Laboratory data

According to lab measurements, NaCl (halite, Fm-3m, 8 atoms per cell, X-ray powder diffraction) has a conventional cell volume of 177.5 Å³.
In the laboratory, CeB4 (P4/mbm, Z = 4, diffraction) shows a conventional cell volume of 212.8 Å³.
According to lab measurements, C4H5Br (C2/c, 80 atoms per cell, 298 K, diffraction) has a conventional cell volume of 892.9 Å³.
According to lab measurements, AlP3O9 (Cc, Z = 12, diffraction) has a conventional cell volume of 1777 Å³.
According to lab measurements, CaTeCO5 (Pbca, Z = 8, diffraction) has a conventional cell volume of 827 Å³.
According to lab measurements, LiZnNbO4 (spinel-type, tetragonal, P4122, Z = 4, powder) has a conventional cell volume of 310.5 Å³.
According to lab measurements, (NH4)2SiF6 (cubic, Fm-3m, 68 atoms per cell) has a conventional cell volume of 592.1 Å³.
In the laboratory, InGe2H14C3N2O7F (P-1, Z = 2, 293 K, diffraction) shows a conventional cell volume of 584.3 Å³.
According to lab measurements, Zn3In2S6 (P3m1, Z = 1, diffraction) has a conventional cell volume of 245.1 Å³.
According to lab measurements, K3ScV2O8 (P-3m1, Z = 1, single crystal, 293 K, single-crystal X-ray diffraction) has a conventional cell volume of 215 Å³.
According to lab measurements, DyMnO3 (orthorhombic distorted perovskite, Pnma, Z = 4, Pbnm setting, quoted from earlier structural work) has a conventional cell volume of 227.2 Å³.
In the laboratory, BiB3O6 (C2, Z = 2, diffraction) shows a conventional cell volume of 222.7 Å³.
In the laboratory, AlC2H6SeCl3 (Pbcm, Z = 4, 100 K, diffraction) shows a conventional cell volume of 819.5 Å³.
In the laboratory, Cr2GeC (P63/mmc, Z = 2, 295 K, powder XRD) shows a conventional cell volume of 91.49 Å³.
According to lab measurements, Tc4Si7 (P-4c2, Z = 4, 298 K) has a conventional cell volume of 595.7 Å³.
In the laboratory, CuH8C10Br2N2 (C2/c, 92 atoms per cell, 120 K, diffraction) shows a conventional cell volume of 1078 Å³.
In the laboratory, Si (P-3m1, 58 atoms per cell, diffraction) shows a conventional cell volume of 1368 Å³.
In the laboratory, KPPbS4 (Pnma, 28 atoms per cell, diffraction) shows a conventional cell volume of 734.8 Å³.
According to lab measurements, GaMo4Se8 (Imm2, 26 atoms per cell, 40 K, diffraction) has a conventional cell volume of 525.2 Å³.
According to lab measurements, Sr2MnO4 (β, K2NiF4 type, I4/mmm, 14 atoms per cell, data taken at 300 and 4.2 K, neutron powder diffraction) has a conventional cell volume of 179.2 Å³.
According to lab measurements, AlB2 (AlB2 type, P6/mmm, Z = 1) has a conventional cell volume of 25.41 Å³.
In the laboratory, MnBi (NiAs type, P63/mmc, 4 atoms per cell) shows a conventional cell volume of 96.93 Å³.
In the laboratory, PrZn (Pm-3m, Z = 1, diffraction) shows a conventional cell volume of 49.75 Å³.
According to lab measurements, Ni3Pt (cP4, Pm-3m, 4 atoms per cell) has a conventional cell volume of 49.43 Å³.